DFT results

crystal, symmetry, case, theory, volume [Å³ per atom], measured
C40 tantalum disilicide, -, -, HSE06+D3, 13.8, volume = 14.47 Å³/atom (diffraction)
Al₄AgNi₂Co, "P4/mmm, No. 123", -, DFT (PBEsol), 12.6, -
Na2Cu2ZrS4, C2/m, -, DFT (PBEsol), 18.0, -
Ba₄SbO₆, "R3̄c, No. 167", -, MACE-MPA-0 (machine-learned potential), 19.3, -
NiEr₂Ge, "Amm2, No. 38", -, r2SCAN meta-GGA, 20.7, -
Mg3AgSb3, Cm, -, r2SCAN+rVV10, 25.1, -
Mn2CuAl2Ga, I4/mmm, -, PET-OMat-S (machine-learned potential), 13.3, -
InSiS₃, "P3̄1m, No. 162", -, HSE06 hybrid DFT, 25.4, -
Mg₂RbCsP₂, "P4mm, No. 99", -, DFT-LDA, 26.3, -
Rb₄GeBr₆, "R3̄c, No. 167", -, r2SCAN+rVV10, 35.7, -
Cs4SrPu3O12, Im-3m, -, r2SCAN meta-GGA, 17.3, -
GeSnC, "Fdd2, No. 43", -, r2SCAN meta-GGA, 18.5, -
TaVO4, P2/c, -, r2SCAN+U, 10.9, -
Sn₄SSeTe₂, "Cmmm, No. 65", at p = 4 GPa, N12, 26.6, -
PtSmGeBr₇, "P2₁/m, No. 11", -, r2SCAN+rVV10, 31.0, -
kagome FeSn, P6/mmm, -, r2SCAN meta-GGA, 18.4, volume = 18.15 Å³/atom (diffraction)
Li2EuGeSe3S, Cm, -, r2SCAN meta-GGA, 22.9, -
Sc4MgIr2Ga, R-3m, -, r2SCAN meta-GGA, 18.0, -
cesium silver bismuth bromide double perovskite, -, -, DFT-LDA, 33.3, -
Al₂Mn, "I4/mmm, No. 139", -, r2SCAN meta-GGA, 14.1, -
La2Rh5GaB2, P4/mbm, -, r2SCAN meta-GGA, 15.2, -
Sc2V2AsP3O16, Cm, -, PET-OMat-S (machine-learned potential), 12.0, -
TaFeF₆, "Fm3̄m, No. 225", -, PET-OMat-S (machine-learned potential), 16.9, -
IrCuBa₂O₆, "I4/mmm, No. 139", -, r2SCAN meta-GGA, 13.3, -